Computed values

- Sr2Cu3ZnSb4 [#115]: r2SCAN meta-GGA 5p orbital population per Sb atom (occupied states) 4.2, centroid of the occupied Sb 5p PDOS (E_F = 0) -3.40 eV
- ZnIn2SnO6 [R3]: HSE06 hybrid DFT computed largest energy gap near the Fermi level 2.973 eV, computed HOMO-LUMO gap 2.973 eV
- K3Nd(C2O4)3·3H2O [#2]: r2SCAN+rVV10 shifted to the HSE06 gap long-wavelength refractive index 1.58, high-frequency dielectric constant 2.50, index of refraction n for 589 nm light 1.60, long-wavelength Δn 0.135, birefringence at 589 nm 0.144, ν_d 53
- substitutional B on the Ge site at the NiGe(010)/Ge(001) interface, 1.55×10¹⁴ per cm²: r2SCAN meta-GGA (remark: an idealized interface; this method failed its lab check) dopant segregation energy (interface minus Ge bulk) -0.76 eV, E(solute at interface) − E(solute in bulk NiGe) -0.74 eV, partition energy ΔE_part (NiGe − Ge) -0.01 eV
- manganese diboride [#191], +2.4% uniaxial strain along [0001], other dimensions held: DFT-LDA mean density of states in a window of roughly ±0.4 eV centred on E_F 0.315 states/eV per atom, largest atomic spin magnetic moment 2.001 μB, magnetocrystalline anisotropy energy (positive for an easy axis) -0.030 meV/atom, MAE per unit volume (positive for easy-axis anisotropy) -0.664 MJ/m³, orbital magnetic moment μ_L of the most magnetic species 0.006 μB, elastic strain energy 4.619 meV/atom [lab value: unstrained MnB2 (P6/mmm): ordered moment 2.6 μB (powder, for Mn, neutron diffraction)]
- ScCoRuSi [#216]: r2SCAN meta-GGA DOS at E_F 0.058 per eV per atom
- AgAuCu4 [#12], 2 + 2 superlattice: MACE-MPA-0 (machine-learned potential) isotropic shear modulus μ (Hill approximation) 36.83 GPa, isotropic Young's modulus in the Voigt–Reuss–Hill (VRH) scheme 100.3 GPa, Voigt-Reuss-Hill Poisson ratio ν_VRH 0.362, longitudinal wave speed c_L in a polycrystal 3.939 km/s, transverse elastic wave velocity in the polycrystal 1.833 km/s, Θ_D (elastic) 254.3 K
- Na3Al(SO4)3 [#148]: r2SCAN shifted to the HSE06 gap long-wavelength refractive index 1.55, high-frequency dielectric constant 2.41, index of refraction n for 589 nm light 1.56, long-wavelength Δn 0.010, birefringence at 589 nm 0.011, ν_d 88
- BaAu2Te2 [Pnma]: r2SCAN+rVV10 5p orbital population per Te atom (occupied states) 4.8, occupied Te 5p band centre relative to the VBM -3.16 eV
- Ca2Ni7ZnAs3 [#119]: r2SCAN meta-GGA spontaneous magnetization 0.028 T, degree of spin polarisation at the Fermi energy -16 %
- Pt6Al2B [#225]: PET-MAD-S 1.6 (machine-learned potential) lowest Γ-point phonon frequency excluding acoustic modes (imaginary reported as negative) -30.80 cm⁻¹
- BaMg5As4 [P-3m1], As vacancy, site 2d at 1/3 2/3 0.39: DD-RSH-CAM (remark: further charges may be stable) trap level E_t − E_v (+3/+2) 0.18 eV, trap depth E_c − E_t (+3/+2) 1.30 eV, trap level E_t − E_v (+2/+1) 0.37 eV, trap depth E_c − E_t (+2/+1) 1.12 eV, trap level E_t − E_v (+1/0) 1.47 eV, trap depth E_c − E_t (+1/0) 0.02 eV
- eulytite (bismuth orthosilicate): B3LYP c33 119 GPa, c44 49.8 GPa, c66 49.8 GPa
- Ta2MoCo9 [R3m]: r2SCAN meta-GGA computed band gap 0.0 eV
- Sc4Ge3 [#220], temperature: 300, mass of: Ge, mass: 45.0: Boltzmann equation in the hybrid HSE06, with Ge's mass set to 45 average fractional linewidth Γ/ω at room temperature from the HSE06 phonon BTE with a fictitious mass for one atomic species 0.74 %, κ_C/(κ_P + κ_C) at room temperature (phonon BTE, HSE06, mass substitution on one element) 7.02 %, proportion of heat-carrying phonon scattering due to 4-phonon interactions at room temperature (Peierls-Boltzmann equation, HSE06 hybrid functional, one element assigned a different mass) 5.4 %, MFP above which phonons carry half of the heat at room temperature (HSE06 Boltzmann transport, mass of one element altered) 21.3 nm
- HgCdTeS [#160], Cl_i center: r2SCAN+rVV10, against HSE06's band edges donor depth below E_c 0.09 eV, acceptor transition level relative to the valence band maximum 0.22 eV, deepest defect energy level (above the VBM or below the CBM, whichever is closer) 0.09 eV
- Ca4Ir2RuPtN4 [Fmmm]: r2SCAN meta-GGA ΔE_f -0.8 eV/atom
- zinc telluride, O_i migration, zinc-blende, charge state -2: r2SCAN meta-GGA (remark: this method missed its lab check) three-dimensional diffusion barrier 1.91 eV
- YCrF6 [#148], -1.5% biaxial strain in the (0001) plane: GGA-PBEsol (remark: without LO-TO splitting) highest phonon wavenumber at q = 0 (without LO–TO splitting) 635 cm⁻¹
- FeV(P2O7)2 [#1]: r2SCAN+U 2p orbital population per O atom (occupied states) 5.0, occupied O 2p band centre relative to the VBM -3.13 eV
- Zr5CBi3 [P63/mcm]: r2SCAN meta-GGA bulk modulus K 105 GPa
- C14H12CoN2O10 [P-1]: DFT-LDA net spin moment 0.1 μB/atom
- Zn4S2SeTe [Pm]: DD-RSH-CAM computed band gap 2.4 eV
- zirconium diantimonide [#140]: r2SCAN meta-GGA partial DOS of Zr 4d states at E_F per eV and Zr atom 0.20, partial DOS of Sb 5s states at E_F per eV and Sb atom 0.003, partial DOS of Sb 5p states at E_F per eV and Sb atom 0.081
- CaPdIn2, (001) film, about 8 Å thick, with Cd for the outermost In: r2SCAN meta-GGA mean density of states in a window of roughly ±0.2 eV centred on E_F 0.438 states/eV per atom
- Pr2CuFeO6 [P21/c]: r2SCAN+U (remark: 4f moments left out) net spin moment 0.3 μB/atom
- YSc2Zn6 [P6/mmm]: r2SCAN meta-GGA ε_1 at 633 nm -6.6, Im(ε) at 633 nm 12
- Mo5B3 [I4/mcm]: r2SCAN meta-GGA net spin moment 0.0 μB/atom
- HgZn3SSe3 (010) [#8], 4.0 Å film: GGA-PBEsol specific surface energy 0.3 J m-2
- Y2PtCuGa4 [#38]: r2SCAN meta-GGA 450 nm reflectance 50 %, 550 nm reflectance 54 %, 633 nm reflectance 56 %, 650 nm reflectance 57 %
- CuHg2BS4 [I-4]: SOGGA11-X threshold energy for strong absorption (10 per micrometer) 3.670 eV, reflectance (589 nm) 20.33 %, index of refraction n for 589 nm light 2.643, optical constant k at λ = 589 nm 0.000, index of refraction n for 193 nm light 2.627, optical constant k at λ = 193 nm 1.001
- Sc8SnSb5 [#82]: r2SCAN meta-GGA volume scaling exponent of the magnetic moment 0.33, bulk modulus 75.7 GPa